Computed values

Formula, Space group, System, Theory, Result, observed
LuIn3, Pm-3m, -, DFT (PBEsol), lowest zone-center optical phonon frequency (negative if imaginary) 90.11 cm⁻¹; orientation-averaged linear thermal expansion coefficient α_L(300 K) 18.28 ppm/K; Grüneisen constant γ at 300 K 1.959; heat capacity at constant pressure (300 K) 102.28 J/(mol K); entropy at 298.15 K 185.12 J/(mol K), -
rutile GeO2, P42/mnm, -, PET-OMAD-S (machine-learned potential), lowest zone-center optical phonon frequency (negative if imaginary) 125.3 cm⁻¹; orientation-averaged linear thermal expansion coefficient α_L(300 K) 5.369 ppm/K; linear thermal expansion coefficient perpendicular to the c axis at 300 K 6.976 ppm/K; α_c at 300 K 2.157 ppm/K; Grüneisen constant γ at 300 K 1.162; heat capacity at constant pressure (300 K) 52.50 J/(mol K), "linear thermal expansion coefficient = 4.51 10⁻⁶/K (tetragonal, 300 K, directional average), linear thermal expansion coefficient = 7.01 10⁻⁶/K (tetragonal, in the basal plane, 300 K), linear thermal expansion coefficient = 1.61 10⁻⁶/K (tetragonal, along c, 300 K), Grüneisen parameter = 1.166 (rutile, 293 K, thermal, from Hill average bulk modulus, ultrasonic pulse), heat capacity = 11.976 cal/(mol K) (tetragonal, 298 K)"
A15 V3Ge, Pm-3n, -, DFT (PBEsol), lowest zone-center optical phonon frequency (negative if imaginary) 126.3 cm⁻¹; orientation-averaged linear thermal expansion coefficient α_L(300 K) 7.736 ppm/K; Grüneisen constant γ at 300 K 1.548; heat capacity at constant pressure (300 K) 95.92 J/(mol K); entropy at 298.15 K 109.76 J/(mol K), "standard entropy = 114.4 J/(mol K) (cubic, 298 K)"
rhombohedral Ba2CuO2Br, R-3m, -, DFT (PBEsol), lowest zone-center optical phonon frequency (negative if imaginary) 43.61 cm⁻¹; orientation-averaged linear thermal expansion coefficient α_L(300 K) 11.55 ppm/K; Grüneisen constant γ at 300 K 1.087; heat capacity at constant pressure (300 K) 136.14 J/(mol K); entropy at 298.15 K 216.48 J/(mol K), -
half-Heusler TiPtGe, F-43m, at 12 GPa, DFT (PBEsol), lowest zone-center optical phonon frequency (negative if imaginary) 224.4 cm⁻¹; orientation-averaged linear thermal expansion coefficient α_L(300 K) 5.069 ppm/K; Grüneisen constant γ at 300 K 1.456; heat capacity at constant pressure (300 K) 68.49 J/(mol K); entropy at 298.15 K 84.60 J/(mol K), -
hexagonal close-packed Ti, -, -, PET-OMAD-S (machine-learned potential), lowest zone-center optical phonon frequency (negative if imaginary) 135.9 cm⁻¹; orientation-averaged linear thermal expansion coefficient α_L(300 K) 3.932 ppm/K; Grüneisen constant γ at 300 K 0.554; heat capacity at constant pressure (300 K) 23.33 J/(mol K); entropy at 298.15 K 30.18 J/(mol K), "linear thermal expansion coefficient = 8.5 10⁻⁶/K (α (hcp), 293 K), Grüneisen parameter = 1.15 (295 K, from tabulated expansion), heat capacity = 25 J/(mol K) (298.15 K, evaluated compilation), standard entropy = 30.63 J/(mol K) (298.15 K)"
tetragonal Al3PAs2, I-4m2, -, PET-OMAD-S (machine-learned potential), lowest zone-center optical phonon frequency (negative if imaginary) 83.04 cm⁻¹; orientation-averaged linear thermal expansion coefficient α_L(300 K) 3.708 ppm/K; Grüneisen constant γ at 300 K 0.490; heat capacity at constant pressure (300 K) 130.50 J/(mol K); entropy at 298.15 K 156.54 J/(mol K), -
cubic LiIrAl2, Fm-3m, -, PET-OMAD-S (machine-learned potential), lowest zone-center optical phonon frequency (negative if imaginary) 204.1 cm⁻¹; orientation-averaged linear thermal expansion coefficient α_L(300 K) 10.81 ppm/K; Grüneisen constant γ at 300 K 1.593; heat capacity at constant pressure (300 K) 87.44 J/(mol K); entropy at 298.15 K 99.32 J/(mol K), -
hexagonal Li3P, P63/mmc, -, PET-OMAD-S (machine-learned potential), lowest zone-center optical phonon frequency (negative if imaginary) 125.4 cm⁻¹; orientation-averaged linear thermal expansion coefficient α_L(300 K) 21.96 ppm/K; linear thermal expansion coefficient perpendicular to the c axis at 300 K 25.91 ppm/K; α_c at 300 K 14.05 ppm/K; Grüneisen constant γ at 300 K 1.099; heat capacity at constant pressure (300 K) 84.20 J/(mol K), -
tetragonal LaAgSb2, P4/nmm, at 2 gigapascals, DFT (PBEsol), lowest zone-center optical phonon frequency (negative if imaginary) 57.36 cm⁻¹; orientation-averaged linear thermal expansion coefficient α_L(300 K) 12.01 ppm/K; Grüneisen constant γ at 300 K 1.703; heat capacity at constant pressure (300 K) 99.84 J/(mol K); entropy at 298.15 K 171.96 J/(mol K), "LaAgSb2 (P4/nmm) at ambient pressure: linear thermal expansion coefficient = 15 10⁻⁶/K (single crystal, 300 K, capacitive dilatometry of Bud'ko et al.)"
cubic Li2PdGa, F-43m, -, PET-OMAD-S (machine-learned potential), lowest zone-center optical phonon frequency (negative if imaginary) 158.1 cm⁻¹; orientation-averaged linear thermal expansion coefficient α_L(300 K) 19.18 ppm/K; Grüneisen constant γ at 300 K 1.561; heat capacity at constant pressure (300 K) 90.16 J/(mol K); entropy at 298.15 K 112.60 J/(mol K), -
Mg2Pb, Fm-3m, -, PET-OMAD-S (machine-learned potential), lowest zone-center optical phonon frequency (negative if imaginary) 174.6 cm⁻¹; orientation-averaged linear thermal expansion coefficient α_L(300 K) 25.38 ppm/K; Grüneisen constant γ at 300 K 2.006; heat capacity at constant pressure (300 K) 74.73 J/(mol K); entropy at 298.15 K 115.35 J/(mol K), "linear thermal expansion coefficient = 21.5 10⁻⁶/K (298 K), heat capacity = 72.43 J/(mol K) (300 K), standard entropy = 28.5 cal/(mol K) (298 K)"
YGaN2, P3m1, -, DFT (PBEsol), lowest zone-center optical phonon frequency (negative if imaginary) 119.4 cm⁻¹; orientation-averaged linear thermal expansion coefficient α_L(300 K) 5.304 ppm/K; linear thermal expansion coefficient perpendicular to the c axis at 300 K 10.40 ppm/K; α_c at 300 K -4.892 ppm/K; Grüneisen constant γ at 300 K 0.921; heat capacity at constant pressure (300 K) 78.56 J/(mol K), -
wurtzite InN, P63mc, at 3 GPa, DFT (PBEsol), lowest zone-center optical phonon frequency (negative if imaginary) 81.82 cm⁻¹; orientation-averaged linear thermal expansion coefficient α_L(300 K) 3.088 ppm/K; linear thermal expansion coefficient perpendicular to the c axis at 300 K 3.171 ppm/K; α_c at 300 K 2.924 ppm/K; Grüneisen constant γ at 300 K 0.649; heat capacity at constant pressure (300 K) 38.82 J/(mol K), "InN (P63mc) at ambient pressure: linear thermal expansion coefficient = 3.83 10⁻⁶/K (in the basal plane, 300 K); InN (wurtzite, P63mc) at ambient pressure: linear thermal expansion coefficient = 3.8 10⁻⁶/K (298 K), linear thermal expansion coefficient = 2.9 10⁻⁶/K (along c, 300 K), heat capacity = 41.87 J/(mol K) (300 K)"
trigonal AlBP2, P3m1, -, DFT (PBEsol), lowest zone-center optical phonon frequency (negative if imaginary) 120.0 cm⁻¹; orientation-averaged linear thermal expansion coefficient α_L(300 K) 3.203 ppm/K; linear thermal expansion coefficient perpendicular to the c axis at 300 K 4.256 ppm/K; α_c at 300 K 1.096 ppm/K; Grüneisen constant γ at 300 K 0.521; heat capacity at constant pressure (300 K) 74.68 J/(mol K), -
trigonal Al2NP, P3m1, -, PET-OMAD-S (machine-learned potential), lowest zone-center optical phonon frequency (negative if imaginary) 144.8 cm⁻¹; orientation-averaged linear thermal expansion coefficient α_L(300 K) 4.935 ppm/K; linear thermal expansion coefficient perpendicular to the c axis at 300 K 10.36 ppm/K; α_c at 300 K -5.919 ppm/K; Grüneisen constant γ at 300 K 0.777; heat capacity at constant pressure (300 K) 76.60 J/(mol K), -